NiScGaO4 in Imma by r²SCAN+U => heat capacity at constant volume (50 K) 11.2 J/(mol K), heat capacity at constant volume (100 K) 44.8 J/(mol K), heat capacity at constant volume (200 K) 101.5 J/(mol K), heat capacity at constant volume (298 K) 132.3 J/(mol K), heat capacity at constant volume (600 K) 161.7 J/(mol K), heat capacity at constant volume (1000 K) 169.4 J/(mol K)
Cu3Au-type InNi3, +3.6% shear strain between [110] and [001] by PBEsol+DMFT => linear specific heat coefficient γ 26.524 mJ/(mol K²) [observed: InNi3 (P63/mmc): Sommerfeld coefficient 51.6 mJ/(mol K²) (with the phonons' share taken from Ni₃Sn, at a low temperature, from the heat capacity, on a sintered polycrystal)]
PbFe in P6/mmm, hexagonal by PBEsol+DMFT => linear specific heat coefficient γ 89.54 mJ/(mol K²)
GaRhLi2 in F-43m, cubic by r²SCAN, harmonic, at constant volume => CV(298 K) from r2SCAN harmonic phonons 86.0 J/(mol K)